Calculated properties

With DFT (r2SCAN), we obtain for Y5Ge2O12 (space group C2/m) a magnetisation μ$_{0M}$ of 0.048 T and a spin polarization at E$_{F}$ of -99 %.
Calculations on ScHf$_{2}$Co$_{4}$Si$_{4}$ (space group Immm, No. 71) with DFT (r2SCAN) yield an average Bader volume of Sc of 10.7 Å3, an average Bader volume of Hf of 12.5 Å3, an average Bader volume of Co of 13.2 Å3 and an average Bader volume of Si of 15.8 Å3.
With hybrid DFT (HSE06), we obtain for LaFe$_{2}$Sn (space group P6$_{3}$/mmc, No. 194) (remark: doubtful: it includes the strain energy of another functional's geometry) a formation energy of 0.04 eV per atom.
With hybrid DFT (HSE06), we obtain for As replacing Hf (AsHf) in a-HfSiO$_{4}$ (remark: this method failed its lab check; a learned potential made the glass) a σ of ε(+1/0) − E$_{VBM}$ over sites of 0.51 eV, a σ of ε(0/-1) − E$_{VBM}$ over sites of 0.44 eV and a σ of ε(+1/-1) − E$_{VBM}$ over sites of 0.45 eV.
With DFT (r2SCAN), we obtain for a (331) slab of cubic LiZnSb a surface energy σ of 0.43 J/m2.
With DFT (r2SCAN), we obtain for Mg$_{2}$Cu$_{3}$Au$_{4}$ (space group C2/m, No. 12) a ρ × λ (worst axis) of 12.1 ×10⁻¹⁶ Ω m².
With r2SCAN+rVV10, we obtain for Na5EuTaAs4 (space group Cc) a magnitude of m$_{s}$(Eu) with SOC of 6.77 μB and a total spin magnetic moment with spin-orbit coupling of 6.98 μB per formula unit.
Calculations on LaCe$_{2}$YS$_{4}$ (space group P2/m, No. 10) with DFT (r2SCAN) yield a ρ × λ (worst axis) of 15.9 ×10⁻¹⁶ Ω m².
Calculations on Co$_{5}$Ir (space group C2/m, No. 12) with DFT (r2SCAN) yield a modulus of elasticity in shear of 92.5 GPa, a Young's modulus E of 243 GPa, a Poisson coefficient of 0.31, a density of 11.5 g/cm3, a B of 218 GPa and a Ranganathan–Ostoja-Starzewski anisotropy index of 3.0.
Calculations on GaBi (space group P4/nmm, No. 129) with r2SCAN+rVV10 yield an absorption cross section per unit volume of a small sphere in water from 400 to 700 nm of 8.7 μm²/μm³ and an absorption cross section per unit volume of a small sphere in water from 700 to 1350 nm of 2.3 μm²/μm³.
With DFT (r2SCAN), we obtain for HfZrTiNi$_{3}$PdAs$_{4}$ (space group Pm, No. 6) an average Bader volume of Hf of 13.3 Å3, an average Bader volume of Zr of 13.8 Å3, an average Bader volume of Ti of 10.6 Å3, an average Bader volume of Ni of 12.9 Å3, an average Bader volume of Pd of 17.8 Å3 and an average Bader volume of As of 20.5 Å3.
Calculations on Sc$_{5}$CuGa$_{4}$ (space group P4/mmm, No. 123) with DFT (r2SCAN) yield a 4p orbital population per Ga atom (occupied states) of 2.4 and an occupied Ga 4p band center relative to the Fermi level of -2.61 eV.
Calculations on red lead (Pb$_{3}$O$_{4}$) with DFT (r2SCAN) yield an elastic constant C$_{11}$ of 49.2 GPa, an elastic constant C$_{12}$ of 48.3 GPa, an elastic constant C$_{13}$ of 30.8 GPa, an elastic constant C$_{33}$ of 115 GPa, an elastic constant C$_{44}$ of 16.1 GPa and an elastic constant C$_{66}$ of 28.7 GPa.
Calculations on Mn2VAl (space group Fm-3m) with DFT (r2SCAN) yield an incompressibility of 106 GPa.
With DFT (r2SCAN), we obtain for a (001) slab of MgMnPF (space group P4/nmm, No. 129) (remark: perhaps lowered by a distortion) a surface energy σ of 1.17 J/m2.
Calculations on Bi$_{2}$Ge$_{2}$S$_{5}$ (space group P-3m1, No. 164) with r2SCAN and r2SCAN+rVV10 (remark: has imaginary modes) yield an optical permittivity ε$_{opt}$ of 16.6, an optical index n of 4.07, a birefringence Δn of 1.011, a sub-bandgap reflectance of 0.367, an electronic polarizability volume of 41.8 Å³ per formula unit and a highest polar LO phonon frequency of 276 cm⁻¹.
Calculations on Ga5As4P (space group Imm2) with GFN1-xTB (tight binding) yield a softest optical mode frequency at q = 0 (negative if unstable) of 54.75 cm⁻¹.
With DFT (r2SCAN), we obtain for SrRuO3 (space group Pnma) a volume of 12.5 A^3/atom. As measured, it has a volume of 12.08 Å³/atom (diffraction).
Calculations on K$_{3}$ThCl$_{7}$ (space group Cm, No. 8) with r2SCAN+rVV10 yield an average Bader volume of K of 21.2 Å3, an average Bader volume of Th of 20.0 Å3 and an average Bader volume of Cl of 33.9 Å3.
Calculations on Y2NS (space group P63/mmc) with DFT (r2SCAN) yield a reflectivity for light of wavelength 450 nm of 22 %, a reflectivity for light of wavelength 550 nm of 32 %, a reflectivity for light of wavelength 633 nm of 34 % and a reflectivity for light of wavelength 650 nm of 35 %.
Calculations on Sc3Ru (space group Cmcm) with DFT (r2SCAN) yield a modulus of elasticity in shear of 29.3 GPa, a Young's modulus E of 77.5 GPa, a Poisson coefficient of 0.32, a density of 4.66 g/cm3, a B of 73.4 GPa and a Ranganathan–Ostoja-Starzewski anisotropy index of 1.4.
Calculations on In2SnO4 (space group P-3) with r2SCAN+rVV10 yield a density of 6.85 g/cm3, an energy relative to competing phases of 78 meV per atom, a crystal binding energy relative to isolated atoms of 4.58 eV per atom and a density of states at the Fermi level of 0.07 per eV per atom.
Calculations on LaAs$_{2}$ (space group P2$_{1}$/c, No. 14) with r2SCAN+SOC (remark: The undoped crystal's own electrons and holes change the coefficient by 10 μV/K or more up to 10¹⁸ per cm³ at 300 K, up to 10¹⁹ at 600 K and up to 10²⁰ at 900 K, and the second set's often at heavier doping and lower temperature too. Those values, of which some even have their sign reversed, hang on the gap, and on giving electrons and holes the same relaxation time. r2SCAN usually makes a gap too narrow. HSE06 gives these bands a gap of 0.37 eV) yield an intrinsic thermopower along the most conductive direction at 300 K of -74 uV/K, an intrinsic thermopower along the most conductive direction at 600 K of -36 uV/K, an intrinsic thermopower along the most conductive direction at 900 K of -27 uV/K, a Seebeck coeff. (intrinsic, 2nd most conductive direction, 300 K) of 170 uV/K, a Seebeck coeff. (intrinsic, 2nd most conductive direction, 600 K) of 29 uV/K and a Seebeck coeff. (intrinsic, 2nd most conductive direction, 900 K) of -30 uV/K.
Calculations on a (010) slab of Y$_{5}$Co$_{2}$O$_{12}$ (space group P1, No. 1) (terminated by 2 Y over 4 O, from the bulk band edges) with r2SCAN+U yield a CBM depth below vacuum of 3.36 eV.
With DFT (r2SCAN), we obtain for SrZn3O4 (space group P21) a density of 5.34 g/cm3 and a crystal binding energy relative to isolated atoms of 4.15 eV per atom.
With DFT (r2SCAN), we obtain for YPd$_{5}$Sn$_{2}$ (space group Immm, No. 71) (remark: metallic, and in good metals electrons carry most of the heat) a B/G of 3.75, a speed of sound (longitudinal) of 4.26 km s⁻¹, a transverse acoustic velocity of 1.89 km s⁻¹, a mean sound velocity v$_{m}$ of 2.13 km s⁻¹, a Debye temperature of 238 K and a κ$_{ph}$,min of 0.63 W/(m K).
Calculations on C$_{17}$H$_{17}$ClN$_{2}$O (space group P-1, No. 2) with r2SCAN+rVV10 yield a calculated direct band gap of 2.96 eV.
With hybrid DFT (HSE06), we obtain for InGa$_{3}$PSb$_{2}$As (space group Pmm2, No. 25) (-1% uniaxial strain along [001]) a softest optical mode frequency at q = 0 (negative if unstable) of 58.26 cm⁻¹.
Calculations on Cs$_{2}$RbPtO$_{2}$ (space group Pnnm, No. 58) with hybrid DFT (HSE06) yield a calculated band-gap energy of 1.59 eV.
With PET-MAD-S 1.6 (machine-learned potential), we obtain for NaBaSeF (space group P4/nmm) a softest optical mode frequency at q = 0 (negative if unstable) of 59.80 cm⁻¹.
Calculations on RbNaZn$_{2}$Br$_{6}$ (space group C2/c, No. 15) with r2SCAN+rVV10 yield an electron effective mass for density of states calculations of 0.41 m_0, an effective DOS N$_{c}$ (T = 300 K) of 6.6e+18 cm^-3, an energy separation to the next conduction band of 0.97 eV, a m$_{h}$ of 9.9 m_0, a hole DOS mass m$_{dh}$ of 7.9 m_0 and an effective valence band density of states (300 K) of 5.6e+20 cm^-3.
Calculations on Ga on N's site in ScGa7N8 (space group Cm) (site 2a at 0.69 0 0.0) with r2SCAN with HSE06 band edges (remark: further charges may be stable) yield an E$_{ZPL}$ (electron capture, initial charge +4) of 1.74 eV.